Hg1 S1 Te4 Zn4 [R3m], [1-100] axis strained uniaxially by -0.5% / r²SCAN / lowest zone-center optical phonon frequency (negative if imaginary): 18.83 cm⁻¹
VO [Pmmn], at 600 K / r2SCAN+U / ω at 50% κ_ph accumulation: 136 cm⁻¹ / ω at 90% κ_ph accumulation: 244 cm⁻¹
amorphous As29Ge28Te23Se20 / r2SCAN+rVV10 (remark: a learned potential made the glass; this method failed its lab check; its conductivities tend to be low) / κ_AF at 600 K: 0.151 W m⁻¹ K⁻¹
Ba1 Sr3 Zn8 [P3m1] / r²SCAN / CIELAB lightness L*: 83 / CIELAB red-green coordinate a*: 0.00 / CIELAB yellow-blue coordinate b*: 4 / CIELAB chroma: 4
Br6 Cd1 Cs1 La1 [P-31c] / r2SCAN+rVV10 / abs(C_Q) for La: 3.38 MHz / highest zero-field quadrupole resonance frequency of the La nuclei: 0.725 MHz / zz component of the Cd electric-field-gradient tensor in its principal axis system: -1.27 ×10²¹ V/m² / quadrupole asymmetry parameter for cadmium: 0.00 / zz component of the Br electric-field-gradient tensor in its principal axis system: 10.8 ×10²¹ V/m² / quadrupole asymmetry parameter for bromine: 0.84
O3 S1 Zn4 [I-42m], neutral vacant O site (VO) / r²SCAN / total magnetic moment change ΔM upon vacancy formation: 0.00 μB
Al1 As5 Ga1 In1 Sb2 [Cm] / MACE-MPA-0 (machine-learned potential) / volume per atom: 28.4 Å3/atom
Cu1 Nb1 [Pm-3m] / GGA-PBEsol / volume per atom: 14.7 Å3/atom
Bi1 Cs2 F6 Tl1 [Fm-3m], p-type conduction / HSE06 + spin-orbit coupling / Seebeck coefficient at 600 K and a carrier concentration of 1e+18 cm⁻³: 459 μV/K / Seebeck coefficient at 600 K and a carrier concentration of 1e+19 cm⁻³: 265 μV/K / Seebeck coefficient at 600 K and a carrier concentration of 1e+20 cm⁻³: 103 μV/K
γ-CuMoO4 [P-1], at 300 K / r²SCAN / lattice contribution to the thermal conductivity: 2.9 W m⁻¹ K⁻¹ / κ_lat without phonon-isotope scattering: 2.9 W m⁻¹ K⁻¹ / phonon thermal conductivity κ_ph in grains of size 100 nm: 2.2 W m⁻¹ K⁻¹ / thermal diffusivity due to phonons: 1.2 mm²/s / heat capacity at constant volume (C_v): 2.45 MJ/(m³ K) / anharmonic phonon line width in % of frequency (heat-capacity-weighted average): 2.8
wolframite-type nickel molybdate / r²SCAN / largest site-resolved magnetic moment: 1.60 μB / saturation magnetization: 0.00 T / energy of the lowest non-ferromagnetic order relative to the ferromagnetic state: -22 meV per magnetic atom [expt.: NiMoO4 (C2/m): ordered moment = 1.45 μB (for Ni, 1.5 K, neutron powder diffraction)]
Co1 La6 Rh1 [R-3] / r²SCAN / C15: 3.1 GPa
hexagonal Nb2GaC (0001) on cubic InSb (111)A / r2SCAN+rVV10 / closest atomic contact across the interface: 2.88 Å
AuSn2Sb3 [Cm], Cm order / PET-OMat-S (machine-learned potential) / polycrystalline transverse sound velocity: 1.365 km s⁻¹ / elastic-constant Debye temperature T_D: 139.8 K
Cu1 Pd2 Sn1 [P4/mmm] / DFT-LDA / volume per atom: 14.7 Å3/atom
Co2 In1 Zr1 [Fm-3m] / r²SCAN / ⟨V_Bader⟩(Co): 15.5 Å3 / ⟨V_Bader⟩(Zr): 13.8 Å3 / ⟨V_Bader⟩(In): 17.8 Å3
Pd4 Sn4 Sr1 [I4/m] / r²SCAN / abs(C_Q) for Pd: 60.3 MHz / highest zero-field quadrupole resonance frequency of the Pd nuclei: 16.6 MHz / zz component of the Sn electric-field-gradient tensor in its principal axis system: -6.10 ×10²¹ V/m² / quadrupole asymmetry parameter for tin: 0.74
Pt1 Sb1 V6 [Pm-3] / r²SCAN / average vanadium spin moment with its induced spin polarisation included: 0.69 μB
Cd2ZnSe2S [Cmc21], Al on Zn's site / HSE / (+1/0) thermodynamic transition level above the valence band edge: 2.00 eV / (+1/0) thermodynamic transition level below the conduction band edge: 0.02 eV
amorphous As17Se83 / r²SCAN (remark: a learned potential made the glass) / dielectric constant κ (static): 9.648
(112)-oriented Al1 Pd5 Sb1 surface [P4/mmm] / r²SCAN / surface formation energy: 1.30 J/m2
La4Ni2Ag [Cmcm] / r²SCAN / zz component of the Ni electric-field-gradient tensor in its principal axis system: 6.58 ×10²¹ V/m² / quadrupole asymmetry parameter for nickel: 0.16 / abs(C_Q) for Ni: 25.8 MHz / highest zero-field quadrupole resonance frequency of the Ni nuclei: 12.9 MHz / zz component of the Ag electric-field-gradient tensor in its principal axis system: -1.22 ×10²¹ V/m² / quadrupole asymmetry parameter for silver: 0.42
Y4Zn2Al [R-3m] / HSE / calculated energy band gap: 0.00 eV
Al2 Ca1 P2 [P6_3/mmc] / r²SCAN / basal-plane hole effective mass: 0.67 m₀ / hole effective mass along the c axis: 0.12 m₀